First-principles data

DFT (PBEsol) run on GaGeO3 (space group P-31m) (remark: doubtful) finished: lattice thermal conductivity along the c axis at 300 K = 18.99 W/(m K)
DFT (r2SCAN) run on zirconium(IV) nitride (space group R-3m) (remark: doubtful) finished: lattice thermal conductivity along the c axis at 300 K = 5.670 W/(m K)
rVV10 run on molybdenum ditelluride (space group P6_3mc) (remark: doubtful: the k-mesh, or the interpolation on it, may be too coarse) finished: lattice thermal conductivity along the c axis at 300 K = 1.151 W/(m K); vs expt.: MoTe2 (P63/mmc): thermal conductivity 2.5 W/(m K) (single crystal, along c, 300 K, TDTR)